Computed values

Experiment gives O4SiZr (I41/amd) a mean speed of sound of 5.351 km/s (measured elastic constants). At the r²SCAN level, zircon (O4SiZr) shows a Debye-averaged speed of sound of 5.28 km s⁻¹, a highest acoustic velocity v_max over all propagation directions of 10.17 km s⁻¹, a minimum sound velocity over all directions of 3.26 km s⁻¹, a longitudinal acoustic impedance of the polycrystalline aggregate of 41.3 MRayl and a minimum lattice thermal conductivity at 300 K (Cahill model) of 1.48 W/mK.
According to r²SCAN, Rb2CuTaTe4 (rubidium copper tantalum telluride) [#70] has a Debye-averaged speed of sound of 1.13 km s⁻¹, a highest acoustic velocity v_max over all propagation directions of 3.05 km s⁻¹, a minimum sound velocity over all directions of 0.65 km s⁻¹, a longitudinal acoustic impedance of the polycrystalline aggregate of 10.8 MRayl and a minimum lattice thermal conductivity at 300 K (Cahill model) of 0.21 W/mK.